Simulation summary

* antifluorite Li2Te, -1.5% uniaxial strain along [001]: DFT-PBEsol εs 8.3
* tetragonal AlInP2 [No. 115]: DFT-PBEsol (remark: without LO-TO splitting) maximum zone-center phonon frequency (no LO-TO splitting) 413 cm⁻¹
* cubic PtAsS [No. 198]: DFT-r2SCAN formation energy per atom -0.45 eV atom⁻¹
* orthorhombic SnHfTe4 [No. 36]: r²SCAN+rVV10 formation energy per atom -0.57 eV atom⁻¹
* tetragonal ZrVCSi [No. 123]: MACE-MPA-0 (machine-learned potential) average volume per atom 13.9 Å^3/atom
* cubic Pd6Sr2B [No. 225]: DFT-r2SCAN magnetic moment per atom 0.00 μB per atom
* rhombohedral YNaSe2 [No. 166], -1.6% biaxial strain in the (0001) plane: DFT-PBE E_strain 4.189 meV per atom, average in-plane stress (σxx + σyy)/2 (tensile > 0) -1.638 GPa
* tetragonal CrKTe [No. 129]: r²SCAN+rVV10 largest atomic magnetic moment 4.01 μB, Js 0.00 T, FM stabilisation energy against the most favourable competing order -302 meV per magnetic atom
* tetragonal CoSc2 [No. 140]: DFT-r2SCAN bulk modulus 72 GPa
* Nb3CN2 [I4/mmm]: PET-OMat-S (machine-learned potential) lowest q = 0 optical phonon frequency ν_opt (minus sign if imaginary) 123.8 cm⁻¹
* monoclinic NaPO3 [No. 15]: DFT-r2SCAN formation energy per atom -2.39 eV atom⁻¹ [experiment: NaPO3 (rhombic): formation enthalpy -1220 kJ/mol (298 K)]
* Li5Sb4 [Immm]: r²SCAN+rVV10 α_sol (flat surface) 35 %, −ε1/ε2 at 555 nm 0.84, optical reflectance for 555 nm light 58 %, difference in reflectivity between polarization directions at a wavelength of 555 nm 85 points
* rock-salt NbC [Fm-3m]: PET-MAD-S 1.6 (machine-learned potential) isotropic aggregate VP 6.789 km s⁻¹, polycrystalline transverse sound velocity 3.697 km s⁻¹, Debye temperature from elastic constants 545.6 K [experiment: Debye temperature 637 K (NaCl type, 298 K, diffraction, X-ray Debye-Waller factors)]
* orthorhombic ULuB8 [No. 65]: DFT-r2SCAN calculated density 8.37 g/cm3, energy above the lowest-energy combination of other phases 11 meV per atom, cohesive energy per atom 6.50 eV atom⁻¹, DOS(EF) 0.21 per eV per atom
* tetragonal AlLuCaO4 [No. 107]: DFT-r2SCAN magnetic moment per atom 0.00 μB per atom
* Ca4FeO5 [Cm]: r²SCAN+U theoretical electronic band gap 2.54 eV
* rhombohedral Ag2Na2KF5 [No. 166]: r²SCAN+U formation energy per atom -2.21 eV atom⁻¹
* tetragonal AlIn2PAs2 [No. 119]: PET-OMAD-S (machine-learned potential) (remark: without LO-TO splitting) maximum zone-center phonon frequency (no LO-TO splitting) 348 cm⁻¹
* U2Ni3Be [P63/mmc]: DFT-r2SCAN magnetic moment per atom 0.00 μB per atom
* trigonal Ta2LiSe4 [No. 164]: PBEsol with the coupling to phonons Sommerfeld coefficient 12.24 mJ/(mol K²)
* tetragonal AlKF4 [No. 123]: DFT-r2SCAN calculated density 2.92 g/cm3, energy above the lowest-energy combination of other phases 15 meV per atom, cohesive energy per atom 4.96 eV atom⁻¹
* tetragonal TiPbO3 [No. 99], +1.6% biaxial strain in the (001) plane: DFT-PBEsol C33 74.02 GPa, C44 36.74 GPa, E_strain 2.745 meV per atom, ν (Hill average) 0.283, isotropic aggregate VP 4.439 km s⁻¹, polycrystalline transverse sound velocity 2.440 km s⁻¹ [experiment: unstrained TiPbO3 (P4mm): C33 105 GPa (single crystal, Brillouin scattering), C44 65 GPa (single crystal, Brillouin scattering); unstrained TiPbO3 (tetragonal perovskite, P4mm): Poisson's ratio 0.2]
* tetragonal Cu2PSe4 [No. 121]: DFT-r2SCAN magnetic moment per atom 0.00 μB per atom
* face-centered cubic Li, +3.6% biaxial strain in the (110) plane: optB86b-vdW average DOS within approximately ±0.2 eV of the Fermi level 0.491 states/eV per atom, mean Fermi velocity ⟨vF⟩ 8.134 10⁵ m/s, intraband plasma frequency ωp (isotropic average) 6.489 eV, ρ0λ averaged over transport directions 9.997 10⁻¹⁶ Ω m², average in-plane stress (σxx + σyy)/2 (tensile > 0) 0.855 GPa [experiment: unstrained Li (Im-3m): plasma energy 6.4 eV (Drude fit to optical data)]
* hexagonal Ir3Zr5C [No. 193]: DFT-r2SCAN formation energy per atom -0.84 eV atom⁻¹
* cubic NiTiSi [No. 216]: DFT-PBEsol (remark: without LO-TO splitting) maximum zone-center phonon frequency (no LO-TO splitting) 344 cm⁻¹
* trigonal GaTlSeTe [No. 164]: DFT (LDA) (remark: doubtful: it includes the strain energy of another functional's geometry) formation energy per atom -0.20 eV atom⁻¹
* monoclinic ZrLu2F10 [No. 12]: DFT-r2SCAN formation energy per atom -4.16 eV atom⁻¹
* rhombohedral LaKO2 [No. 166]: HSE06@PBE theoretical direct gap Eg,dir 5.375 eV
* trigonal RuFeSi [No. 164]: DFT-PBE largest atomic magnetic moment 2.91 μB, Js 0.68 T, absolute spin polarisation at the Fermi level 2 %, FM stabilisation energy against the most favourable competing order 10 meV per magnetic atom
* rhombohedral CrAl2FeO6 [No. 146]: DFT-r2SCAN magnetic moment per atom 0.20 μB per atom
* tetragonal SnO, ultrathin sheet, 2 layers: PBE+D3(BJ) cleaving energy 0.57 J/m^2